Zr3Al5Sb2 (zirconium aluminum antimonide) (Cmmm) by r2SCAN => average volume per atom 20 Å^3/atom
half-Heusler ScAuSn (F-43m), at 1 GPa by r2SCAN => average volume per atom 22 Å^3/atom [measured: ScAuSn (F-43m) at ambient pressure: volume = 22.04 Å³/atom (diffraction)]
Al2TeS4 (C2/m) by r2SCAN+rVV10 => average volume per atom 23 Å^3/atom
L12 Mn3Pt by PBE => average volume per atom 13 Å^3/atom [measured: volume = 14.08 Å³/atom (diffraction)]
intermetallic PtIn2 (Fm-3m) by PET-OMat-S (machine-learned potential) => average volume per atom 23 Å^3/atom [measured: volume = 21.37 Å³/atom (diffraction)]
beta-GaAlO3 (C2/m) by PBE => average volume per atom 10 Å^3/atom
Cs4Fe2S5 (cesium iron sulfide) (P-1) by r2SCAN+rVV10 => average volume per atom 33 Å^3/atom
SrMnN2 (R-3m) by r2SCAN => average volume per atom 12 Å^3/atom
rutile tin dioxide (P42/mnm), (001)-plane biaxial strain: -1.5% by rigid-ion Morse (force field) => average volume per atom 12 Å^3/atom [measured: unstrained SnO2 (P42/mnm): volume = 11.92 Å³/atom (diffraction)]
ordered Hg0.5Zn0.5S (R3m) by LDA => average volume per atom 21 Å^3/atom
fcc potassium by r2SCAN => average volume per atom 77 Å^3/atom [measured: K (Im-3m): volume = 75.62 Å³/atom (diffraction)]
MnFe3B (manganese iron boride) (Cmcm) by r2SCAN => average volume per atom 11 Å^3/atom
2H-aluminum nitride, (0001)-plane biaxial strain: -1% by PBEsol => average volume per atom 10 Å^3/atom [measured: unstrained AlN (P63mc): volume = 10.43 Å³/atom (diffraction)]
intermetallic RaAc3Bi4 (Pm-3m) by r2SCAN+rVV10 => average volume per atom 42 Å^3/atom
Ag (Fm-3m), at 6 GPa by r2SCAN => average volume per atom 16 Å^3/atom [measured: Ag (Fm-3m) at ambient pressure: volume = 17.05 Å³/atom (293 K, diffraction)]
CoFeTe2 (cobalt iron telluride) (P-3m1), without spin polarization by r2SCAN+rVV10 => average volume per atom 17 Å^3/atom
MnCoGe2 (manganese cobalt germanide) (Pmn21) by PBE => average volume per atom 14 Å^3/atom
rock-salt titanium carbide by PBEsol => average volume per atom 10 Å^3/atom [measured: volume = 10.13 Å³/atom (diffraction)]
LiO3Br (R3m) by r2SCAN => average volume per atom 16 Å^3/atom
RbB2F7 (Pc) by r2SCAN+rVV10 => average volume per atom 14 Å^3/atom
InBN2 (P-4m2), (001)-plane biaxial strain: -2% by r2SCAN => average volume per atom 10 Å^3/atom
SiO2 (Fd-3m) by r2SCAN => average volume per atom 17 Å^3/atom [measured: volume = 15.04 Å³/atom (diffraction)]
SbCl3 (P63/mmc) by HSE06+D3 => average volume per atom 31 Å^3/atom
GdPd2O4 (gadolinium palladium oxide) (I41/a) by r2SCAN => average volume per atom 12 Å^3/atom
Nb3AsP2 (Cm), Cm atomic arrangement with 42% mixed pairs by PET-MAD-S 1.6 (machine-learned potential) => average volume per atom 17 Å^3/atom
Hg2UO4 (mercury uranium oxide) (C2/m) by r2SCAN+rVV10 => average volume per atom 15 Å^3/atom
Ba2ZrTiO6 (Fm-3m) by PBEsol => average volume per atom 14 Å^3/atom
rubidium (Rb) (Im-3m) by PET-OMat-S (machine-learned potential) => average volume per atom 90 Å^3/atom [measured: volume = 88.56 Å³/atom (90 K, diffraction)]
TiTaC2 (P4/mmm) by PET-OMat-S (machine-learned potential) => average volume per atom 11 Å^3/atom
AlB2-type hafnium diboride by SevenNet-0 (machine-learned potential) => average volume per atom 10 Å^3/atom [measured: volume = 9.90 Å³/atom (diffraction)]
intermetallic Li2ZnGa (F-43m) by r2SCAN => average volume per atom 14 Å^3/atom
ThBi2 (P4/nmm) by r2SCAN+rVV10 => average volume per atom 32 Å^3/atom [measured: volume = 31.27 Å³/atom (diffraction)]